{"formula": "Bi2GeSb2Te7", "sg": "P3m1", "xc": "LDA", "remark": "doubtful: the gap is so narrow that the bands may be crossed or inverted", "theoretical smallest direct gap [eV]": 0.103}
{"formula": "O3-NaRhO2", "sg": "R-3m", "xc": "revPBE", "theoretical smallest direct gap [eV]": 1.327, "lab value": "band gap = 1.8 eV (298 K, UV-vis diffuse reflectance)"}
{"formula": "ordered In0.5Ga0.25Al0.25N", "sg": "P-42m", "xc": "B3LYP", "theoretical smallest direct gap [eV]": 2.304}
{"formula": "zinc-blende beryllium selenide", "xc": "PBE", "theoretical smallest direct gap [eV]": 4.378, "lab value": "smallest direct gap = 5.5 eV (zincblende, direct gap at zone centre)"}
{"formula": "tetragonal magnesium fluoride", "xc": "revPBE", "theoretical smallest direct gap [eV]": 7.303, "lab value": "band gap = 12.4 eV (reflectance)"}
{"formula": "ordered Ga0.25Al0.75Sb0.5As0.5", "sg": "P-4m2", "xc": "LDA", "theoretical smallest direct gap [eV]": 0.718}
{"formula": "zirconium nitride bromide (ZrNBr)", "case": "sheet", "xc": "HSE06@PBE", "theoretical smallest direct gap [eV]": 3.142}
{"formula": "NaH", "sg": "Fm-3m", "xc": "HSE06", "theoretical smallest direct gap [eV]": 5.837}
{"formula": "wurtzite beryllium oxide", "sg": "P6_3mc", "case": "(0001) in-plane biaxial strain of -1.5%", "xc": "HSE06@PBE", "theoretical smallest direct gap [eV]": 9.756, "lab value": "unstrained BeO (P63mc): band gap = 10.5 eV (300 K, average over anisotropy)"}
{"formula": "hexagonal La2O3", "sg": "P-3m1", "xc": "LDA", "theoretical smallest direct gap [eV]": 3.812, "lab value": "La2O3 (C-form, Ia-3): optical gap = 5.6 eV (film, onset of strong absorption, UV absorption edge)"}
{"formula": "BiP4TaO10", "sg": "Pc", "xc": "PBEsol", "theoretical smallest direct gap [eV]": 1.319}
{"formula": "Sc2InN3", "sg": "P-3m1", "xc": "r2SCAN0", "theoretical smallest direct gap [eV]": 4.397}